First-principles data

Ta<sub>2</sub>Zn<sub>2</sub>O<sub>7</sub> [C2/c] by DFT (r2SCAN) => b-axis hole mass m<sub>h</sub>,b 2.6 mₑ, effective mass of holes at 22° to the a-axis 3.1 mₑ, effective hole mass 7° away from the [101] direction 5.0 mₑ
MgYRbBr<sub>6</sub> [P-31c] by r2SCAN+rVV10 => distance to the convex hull 27 meV/atom, cohesive energy per atom 3.73 eV atom⁻¹, density 3.53 g/cc
θ-CuAl<sub>2</sub> by OFR2 => formation energy from the elements -0.16 eV atom⁻¹; vs experiment: formation enthalpy = -40.2 kJ/mol (θ)
Zn<sub>7</sub>CuLa<sub>2</sub> [P-4m2] by DFT (r2SCAN) => reflectivity (450 nm) 60 %, reflectivity (550 nm) 60 %, reflectivity (633 nm) 62 %, reflectivity (650 nm) 63 %
C<sub>8</sub>H<sub>6</sub>CdCl<sub>2</sub>N<sub>4</sub> [Cmcm] by r2SCAN+rVV10 => distance to the convex hull 308 meV/atom, cohesive energy per atom 4.79 eV atom⁻¹, density 2.26 g/cc
Fe2HoSi2 [I4/mmm] by DFT (r2SCAN) => average Bader volume of Ho 15.2 Å3, average Bader volume of Fe 13.2 Å3, average Bader volume of Si 17.7 Å3
Ta4WMn [P4/mmm] by DFT (r2SCAN) => average interband dielectric loss factor ε″ over the 800–2500 nm band 31
Pb<sub>3</sub>SnSe<sub>2</sub>Te<sub>2</sub> [Fmm2] by DFT (PBEsol) => mean atomic volume 31.0 Å³/atom
Au<sub>5</sub>Sr<sub>6</sub> [Immm] by DFT (r2SCAN) => reflectivity (450 nm) 22 %, reflectivity (550 nm) 59 %, reflectivity (633 nm) 68 %, reflectivity (650 nm) 70 %
NpHgCsTe<sub>3</sub> [Cmcm] by r2SCAN+rVV10 => effective density of states for holes at T = 300 K 1.6e+19 per cm³, energy separation to the next valence band of the same spin 0.00 eV, energy separation between the spin-up and spin-down valence-band maxima 0.89 eV
RbLiPr2S4 [Cmcm] by hybrid DFT (HSE06) (remark: 4f levels left out) => calculated bandgap 2.61 eV
Bi<sub>6</sub>HfO<sub>16</sub>P<sub>2</sub> [C2], electrons by HSE06+SOC => maximum PF/τ at 300 K 6.1 ×10¹⁰ W/(m K² s), maximum PF/τ at 600 K 13 ×10¹⁰ W/(m K² s), maximum PF/τ at 900 K 17 ×10¹⁰ W/(m K² s)
wurtzite CdSe [P6<sub>3</sub>mc] by DFT (PBEsol) => bulk modulus K 52 GPa; vs experiment: bulk modulus = 55 GPa
Al<sub>10</sub>InZn [C2/m] by hybrid DFT (HSE06) => calculated bandgap 0.00 eV
InY<sub>6</sub>Se<sub>3</sub>S<sub>2</sub> [C2/m] by DFT (r2SCAN) => width of the energy range where the principal components of Re ε differ in sign 0.00 eV, average interband dielectric loss factor ε″ over the 800–2500 nm band 21
tetragonal Na3PS4 [P-421c] by DFT (r2SCAN) => density-of-states mass of conduction electrons 0.63 mₑ, effective density of states in the conduction band at 300 K 1.3e+19 per cm³, energy separation to the next conduction band 0.98 eV, m<sub>h</sub> 1.4 mₑ, density-of-states mass m<sub>d</sub>* for holes 2.3 mₑ, effective density of states for holes at T = 300 K 8.6e+19 per cm³
Nb<sub>10</sub>Ta [C2/m] by DFT (PBEsol) => density of electronic states g(E) within roughly 0.4 eV on either side of the Fermi level 1.383 states/eV per atom
SnHgCu<sub>2</sub>Te<sub>2</sub>Se<sub>2</sub> [C2] by r2SCAN+rVV10 => D(E<sub>F</sub>) 0.011 per eV per atom
SnTe<sub>3</sub>O<sub>8</sub> [Ia-3], erbium on the tellurium site, at the chemical potential limit most favorable to the defect by r2SCAN with HSE06 band edges (remark: further charges may be stable) => energy of formation for net charge +3 with the electron chemical potential at the VBM -1.35 eV, energy of formation for net charge +2 with the electron chemical potential at the VBM 0.05 eV, energy of formation for net charge +1 with the electron chemical potential at the VBM 1.59 eV, energy of formation for net charge 0 with the electron chemical potential at the VBM 2.65 eV, energy of formation for net charge -1 with the electron chemical potential at the VBM 4.12 eV
Rb2La2IrO7 [R-3c] by r2SCAN shifted to the HSE06 gap => refractive index extrapolated to infinite wavelength 2.20, high-frequency dielectric constant 4.86, n(589 nm) 2.46, double refraction at long wavelengths 0.099, optical birefringence at 589 nm 0.238, absorption threshold for vertical transitions at α = 1 μm⁻¹ 2.30 eV
ThAlI [P-3m1] by r2SCAN+rVV10 => electronic density of states N(E<sub>F</sub>) with SO coupling 0.38 per eV per atom
Al<sub>4</sub>NiCe [Cmcm] by DFT (r2SCAN) => second-order elastic constant C<sub>44</sub> 64.3 GPa, second-order elastic constant C<sub>55</sub> 91.2 GPa, second-order elastic constant C<sub>66</sub> 70.8 GPa
Sn<sub>2</sub>OF<sub>5</sub> [C2/m] by DFT (r2SCAN) => mean atomic volume 14.3 Å³/atom; vs experiment: volume = 14.19 Å³/atom (293 K, diffraction)
SnMg<sub>2</sub>SiAs<sub>4</sub> [I-4], tin vacancy by r2SCAN+rVV10 with HSE06 band edges (remark: further charges may be stable) => zero-phonon line for electron capture in charge state +1 1.26 eV, Franck-Condon shift d<sub>FC</sub> for capture of an electron by a center of charge +1 0.56 eV, average phonon energy for electron capture in charge state +1 22 meV, lower bound on the electron–phonon coupling strength (Huang–Rhys S) for electron capture at defect charge +1 25.4, classical barrier for nonradiative electron capture in the +1 charge state 0.22 eV, free-to-bound emission peak (radiative electron capture, initial q = +1) 0.70 eV
BaIrCl6 [C2/c] by hybrid DFT (HSE06) => calculated bandgap 1.25 eV
BaZr<sub>0.5</sub>Sn<sub>0.5</sub>O<sub>3</sub>/BaZr<sub>0.5</sub>Ge<sub>0.5</sub>O<sub>3</sub> (substrate: BaZr<sub>0.5</sub>Ge<sub>0.5</sub>O<sub>3</sub>(001)) by a dielectric-dependent hybrid+SOC (remark: this method failed a lab check: barrier for electrons) => ΔE<sub>c</sub> (BaZr<sub>0.5</sub>Ge<sub>0.5</sub>O<sub>3</sub> relative to BaZr<sub>0.5</sub>Sn<sub>0.5</sub>O<sub>3</sub>) -0.501 eV
VBr<sub>3</sub> [P-1] by r2SCAN+U+rVV10 => paramagnetic Curie–Weiss temperature 65 K; vs experiment: VBr3 (BiI3 type, R-3): Curie-Weiss temperature = -20 K (90 to 293 K)
PtNa<sub>2</sub>O<sub>2</sub> [Immm], holes by r2SCAN+SOC => Seebeck coefficient at 300 K and a carrier concentration of 1e+18 cm⁻³ 778 μV/K, Seebeck coefficient at 300 K and a carrier concentration of 1e+19 cm⁻³ 580 μV/K, Seebeck coefficient at 300 K and a carrier concentration of 1e+20 cm⁻³ 383 μV/K, Seebeck coefficient at 300 K and a carrier concentration of 1e+21 cm⁻³ 194 μV/K
Ga<sub>9</sub>Pd<sub>3</sub>Sr [C2/m] by DFT (r2SCAN) => reflectivity (450 nm) 66 %, reflectivity (550 nm) 69 %, reflectivity (633 nm) 69 %, reflectivity (650 nm) 69 %
hexagonal ZrO by HSE06+SOC => intrinsic Seebeck coefficient at 300 K with DOS scattering -88 μV/K, intrinsic Seebeck coefficient at 600 K with DOS scattering -69 μV/K, intrinsic Seebeck coefficient at 900 K with DOS scattering -62 μV/K
D024 Pt<sub>3</sub>Ti [P6<sub>3</sub>/mmc], antimony on the platinum site (site 1 of 2), 1 of 24 replaced by DFT (r2SCAN) => energy of substitution 2.08 eV
Sc<sub>4</sub>AsTe<sub>3</sub> [Cmmm] by DFT (r2SCAN) => specific surface energy of the easiest face in its most favourable termination 0.43 J/m², electron work function for the energetically most favorable surface orientation and termination 3.39 eV